For phosphorus, the electron affinity is 0.75 eV.

The electron affinity of sulfur is 2.08 eV.

The electron affinity of the chlorine atom is 3.61 eV.

The electron affinity of argon is not positive, as its atom forms no stable anion.

The measured electron affinity of potassium is 0.50 eV.

In the gas phase, calcium has an electron affinity of 0.025 eV as a free atom.